Calculated properties

According to r2SCAN+rVV10, monoclinic IrPdTe4 (P2/m) has an atomic volume of 24.6 Å³/atom.

At the DFT-r2SCAN level, SrSn3 (P4mm) shows a Vzz(Sr) of -0.30 ×10²¹ V/m², a strontium electric field gradient (EFG) asymmetry parameter of 0.00, a magnitude of the Sr quadrupole coupling constant of 2.25 MHz and a highest Sr NQR frequency of 0.375 MHz.

At the DFT-r2SCAN level, rhombohedral BBrN2Sr2 (R-3m) shows a modulus of elasticity in shear of 17.5 GPa, a Young modulus of 46.9 GPa, a transverse contraction ratio of 0.34, a volumetric mass density of 3.75 g cm⁻³, a hydrostatic bulk modulus of 48.9 GPa and a universal elastic anisotropy (AU) of 0.98. As measured, BBrN2Sr2 (trigonal) has a density of 3.77 g/cm³ (X-ray density).

According to DFT-r2SCAN, NdAu2In (Fm-3m) has a density of states at the Fermi level with spin-orbit coupling of 0.38 per eV per atom.

According to DFT-r2SCAN, SrAg2Sn2 (C2/m) has a reflectance at 450 nm of 51 %, a reflectance at 550 nm of 44 %, a reflectance at 633 nm of 40 % and a reflectance at 650 nm of 38 %.

According to DFT-r2SCAN, the tetragonal LaNPRh(100) surface (P4/nmm) (thickness t = 3.9 Å) has a surface energy γ of 1.27 J m-2.

At the r2SCAN with HSE06 band edges level, Fe on the C site (Fe_{C}) in β-silicon carbide (at the allowed chemical potentials that minimize its formation energy) shows a formation energy with the Fermi level at midgap of 4.94 eV.

According to DFT-PBEsol, tetragonal Co2Yb (I41/amd) (remark: doubtful) has a net magnetic moment μ of 0.91 μB per atom.

According to DFT-PBEsol, tetragonal strontium stannate (under 6 GPa pressure) has an atomic volume of 12.7 Å³/atom. In experiments on SrSnO3 (Pnma) at ambient pressure, the volume is 13.13 Å³/atom (diffraction).

According to DFT-r2SCAN, tetragonal GaGe2Ta5 (I4/mcm) has a nearest-neighbour Ge–Ge distance of 2.54 angstrom, a NN Ta–Ge separation of 2.58 angstrom and a NN Ta–Ga separation of 2.75 angstrom.

At the r2SCAN+U level, tetragonal MnO4Y (I41/amd) shows an E(VB) − E(VB−1) in the spin channel of the valence-band maximum of 0.33 eV.

According to DFT-r2SCAN, orthorhombic Cu3GaY2 (Imm2) has an unscreened Drude ħω_p of 4.57 eV, a minimum principal-axis bare plasma energy ħω_p,min of 4.16 eV, an energy of the lowest plasmon mode of 13.00 eV, a LSPR quality factor −ε′/ε″ (λ = 633 nm) of 0.95, a solar absorptance of an opaque sample of 32 % and a daylight transmission at 10 nm thickness of 42 %.

According to DFT (LDA), Zr6AlC (R-3) has a DOS within ~0.2 eV of EF of 0.988 states/eV per atom.

At the r2SCAN+rVV10 level, R-3 ZnSnF6(01-12) on P63mc GaN(11-20) shows an interface separation energy of 1.66 J m-2, a closest atomic contact across the interface of 1.87 angstrom and an interfacial dipole of 2.77 eV.

According to SevenNet-0 (machine-learned potential), orthorhombic Lu2SSe2 (Immm) (under uniaxial strain of +1% in the [001] direction) has an energy difference ΔE with respect to the unstrained lattice of 0.344 meV atom⁻¹ and a tension-positive uniaxial stress of 0.396 GPa.

According to r2SCAN+D3(BJ), trigonal Pt2Se7TeV2 (P3m1) (AFM stacking of FM (10-10) layers) has an atomic volume of 21.8 Å³/atom.

According to r2SCAN+U and HSE06, trirutile cobalt antimonate has a strongest infrared line wavenumber of 654 1/cm, a maximum IR mode intensity of 1927 km/mol, a sum of infrared (IR) band intensities of 6373 km/mol and a max. polar LO freq. of 789 1/cm.

According to DFT-HSE06, orthorhombic GeHgSe4Sr (Ama2) (under 1 GPa pressure) has a theoretical Eg^dir of 2.028 eV. Experiment gives GeHgSe4Sr (Ama2) at ambient pressure a band gap of 2.42 eV (powder).

At the DFT-r2SCAN level, monoclinic Cl5FNa6 (C2/m) shows a ⟨q_Bader⟩(Na) of 0.88 e, a ⟨q_Bader⟩(Cl) of -0.88 e and a ⟨q_Bader⟩(F) of -0.92 e.

According to optB86b-vdW, tetragonal NbRu2Zr (P4/mmm) has a formation energy of -0.39 eV atom⁻¹.

According to r2SCAN, at 300 K with vibrations, tetragonal magnesium orthogermanate (Mg2GeO4) (I-42d) has an equilibrium volume at 300 K (r2SCAN + phonons) of 12.17 Å³/atom. As measured, Mg2GeO4 (Fd-3m) has a volume of 10.01 Å³/atom (diffraction).

At the DFT-r2SCAN level, orthorhombic Gd3IO8 (Cmcm) shows a 5d orbital population per Gd atom (occupied states) of 1.1, a centroid of the occupied Gd 5d PDOS (E_VBM = 0) of -2.42 eV, a 4f orbital population per Gd atom (occupied states) of 7.1, a centroid of the occupied Gd 4f PDOS (E_VBM = 0) of -2.35 eV, a 5p orbital population per I atom (occupied states) of 1.4 and a centroid of the occupied I 5p PDOS (E_VBM = 0) of -6.27 eV.

At the DFT-r2SCAN level, the orthorhombic Co2Ga3Sr(110) surface (Cmcm) shows a surface energy γ of 1.09 J m-2.

At the DFT (LDA) level, trigonal sulfur (S) (P3221) (under uniaxial strain of +0.75% in the [0001] direction) (remark: doubtful: it relaxed to a cell whose proportions differ from the given one's by over 8%) shows an energy difference ΔE with respect to the unstrained lattice of 0.531 meV atom⁻¹ and a tension-positive uniaxial stress of 1.061 GPa.